First-principles data

crystal	symmetry	case	experiment	theory	remark	result
AsBi2SY4	P2/m	-	-	r2SCAN+rVV10	-	44 component of the elastic stiffness tensor in Voigt notation 63.1 GPa; 55 component of the elastic stiffness tensor in Voigt notation 62.7 GPa; 66 component of the elastic stiffness tensor in Voigt notation 46.0 GPa; 15 component of the elastic stiffness tensor in Voigt notation -18.7 GPa; 25 component of the elastic stiffness tensor in Voigt notation 18.3 GPa; 35 component of the elastic stiffness tensor in Voigt notation 0.1 GPa
BiPd6Ti	P4/mmm	-	-	r2SCAN	metallic, and in good metals electrons carry most of the heat	bulk/shear modulus ratio 2.85; compressional wave velocity 4.50 km s⁻¹; transverse wave speed cT 2.20 km s⁻¹; average sound velocity 2.47 km s⁻¹; ΘD 292 K; amorphous limit of the lattice thermal conductivity 0.78 W/m-K
SrNiO3	P63mc	-	-	r2SCAN and r2SCAN+U	-	no 2.122; refractive index for light polarized along the c axis 2.829
HgBr3	C2	-	-	vdW-DF2	doubtful: it relaxed to a cell whose proportions differ from the given one's by over 8%	CBM effective mass 0.51 m_0
Cs3RbBr4	Cmmm	-	-	PBEsol	without LO-TO splitting	highest-frequency Γ mode without LO–TO splitting 87 cm^-1
CoPSb	Pbca	-	-	r2SCAN shifted to the HSE06 gap	-	n(0) 4.80; high-frequency dielectric constant 23.0; refractive index at a wavelength of 589 nm 5.58; static electronic birefringence 0.151; birefringence value (Δn) at λ = 589 nm 0.822; photon energy at which the direct absorption coefficient reaches 1 μm⁻¹ 1.22 eV
Mg2Pt9Zr	P4/mmm	neutral magnesium on the platinum site (Mg_Pt) (site 1 of 4), 24-atom cell	-	HSE06	-	density of states within about 0.4 eV of the Fermi energy 0.471 states/eV per atom
trigonal SiTe2 (01-11)/orthorhombic CaH2 (011) interface	-	-	-	r2SCAN+rVV10	-	shortest distance across the interface 1.58 angstrom; interface dipole Δ 0.35 eV
Co2ScSn	Fm-3m	+3% biaxial strain in the (001) plane	-	MS1	doubtful	energy difference ΔE with respect to the unstrained lattice 16.52 meV per atom; average in-plane stress (tensile positive) 5.313 GPa
SnSr2(101)	Pnma	Sn termination above Sr, from the bulk band edges	-	HSE06	-	surface EA 2.48 eV
GeNa2Se3	P2_1/c	-	-	r2SCAN with spin–orbit coupling	-	valence-band spin-splitting energy 0.00 meV; k-linear spin-splitting coefficient of the valence band 0.00 eV Å; CB spin splitting 0.00 meV; spin-splitting coefficient α for conduction electrons 0.00 eV Å
MoW5	P4/mmm	-	-	r2SCAN	-	unit cell dimension a 3.168 angstrom; c lattice constant 9.482 angstrom
YPt4GaAl2	R-3m	-	-	r2SCAN	-	ħω_p (intraband, unscreened) 5.09 eV; smallest eigenvalue of the unscreened plasma frequency tensor 3.46 eV; lowest plasmon energy ħω_pl 17.29 eV; plasmonic figure of merit −ε′/ε″ at 633 nm 0.45; solar absorptivity of the opaque material 36 %; daylight transmittance of a 10 nm film 24 %
NaP	P2_12_12_1	oxygen atom occupying a phosphorus lattice site (O_P), site 4a at 0.15 0.18 0.12	-	r2SCAN with HSE06 band edges	-	ε(−1/0) − Ev 0.83 eV; Ec − ε(−1/0) 0.72 eV
Ti3TaGa2N2	P3m1	-	-	r2SCAN	-	G 115 GPa; modulus of elasticity 286 GPa
La5Se4Y	I4/m	-	-	r2SCAN	-	V/N 29.9 Å3/atom
Ga3Nb	I4/mmm	-	volume = 15.69 Å³/atom (diffraction)	PBEsol	-	V/N 15.4 Å3/atom
NSb2Sc2Ti2	I4/mmm	-	-	r2SCAN	-	maximum spin moment within an atomic sphere 0.60 μB
AcGe2IrRu	I-4m2	-	-	r2SCAN	-	Vzz at the Ac nucleus -30.5 ×10²¹ V/m²; (Vxx − Vyy)/Vzz at the Ac site 0.00; (Vxx − Vyy)/Vzz at the Ru site 0.00
O5PbW	Cm	-	-	r2SCAN	doubtful	computed smallest direct gap 1.529 eV
MnP-type GeRh	-	-	-	r2SCAN+rVV10	-	density of states within about 0.2 eV of the Fermi energy 0.443 states/eV per atom
AuF6La	Fm-3m	-	-	HSE06	-	density of states within about 0.2 eV of the Fermi energy 0.808 states/eV per atom
ordered In0.2Al0.8P	I-4	-	-	PBEsol	-	lowest Γ-point phonon frequency excluding acoustic modes (imaginary reported as negative) 107.2 cm^-1; one-third of the trace of the high-frequency dielectric tensor 8.792; mean phonon thermal conductivity κph at a temperature of 300 K 23.57 W/m-K; basal-plane (⊥ c) lattice thermal conductivity at room temperature 24.11 W/m-K; lattice thermal conductivity in the c direction at room temperature 22.48 W/m-K; isotropic average of the lattice thermal conductivity tensor at room temperature in the absence of isotopic disorder 23.60 W/m-K
Hf15SiTaTi47	Pm	compare: mixture	-	RPBE against the same mixture relaxed again	-	RPBE reaction energy for formation from the competing phases 46 meV per atom
LuInO3	P63cm	at 600 K	-	r2SCAN	-	upper cut-off frequency enclosing 50% of the integrated spectral thermal conductivity κ(ω) for 100 nm grains 65 cm^-1; upper cut-off frequency enclosing 90% of the integrated spectral thermal conductivity κ(ω) for 100 nm grains 148 cm^-1
AgAlSe4Zn2	I-42m	-	-	r2SCAN	-	11 component of the elastic stiffness tensor in Voigt notation 83.7 GPa; 12 component of the elastic stiffness tensor in Voigt notation 52.0 GPa; 13 component of the elastic stiffness tensor in Voigt notation 53.3 GPa; 33 component of the elastic stiffness tensor in Voigt notation 81.0 GPa; 44 component of the elastic stiffness tensor in Voigt notation 32.5 GPa; 66 component of the elastic stiffness tensor in Voigt notation 33.2 GPa
Mg2Ga2Se5 (2L)	-	-	-	r2SCAN+rVV10	-	normal stiffness 38.4 GPa/nm; shear stiffness 10.4 GPa/nm; vertical gap between the layers' outermost atomic centres 3.27 angstrom
CsK2Li3O12Se3	Imm2	-	-	r2SCAN	doubtful: the cell's symmetry or starting geometry may have kept it from a lower structure	hole effective mass mh* harmonically averaged over directions 2.359 m_0
B6Mg2Mn	Pbam	-	-	r2SCAN	-	Mn 3d projected DOS at the Fermi level (states/eV per Mn atom) 0.29; B 2p projected DOS at the Fermi level (states/eV per B atom) 0.086
Ga2GeTe	I-42d	-	-	G0W0@HSE06 with spin-orbit coupling	-	signed inversion gap at the G0W0 level (negative when bands are inverted) 1.21 eV; energy margin of the class assignment at the G0W0 level 1.21 eV
Ca2Ge4NiRh	Amm2	-	-	r2SCAN	metallic, and in good metals electrons carry most of the heat	bulk/shear modulus ratio 2.21; compressional wave velocity 4.51 km s⁻¹; transverse wave speed cT 2.39 km s⁻¹; average sound velocity 2.68 km s⁻¹; ΘD 301 K; amorphous limit of the lattice thermal conductivity 0.74 W/m-K
Ni3Cu2Ge2	R-3m	-	-	r2SCAN	-	4p orbital population per Ge atom (occupied states) 3.2; barycentre of the filled part of the Ge 4p band referenced to the Fermi energy -4.43 eV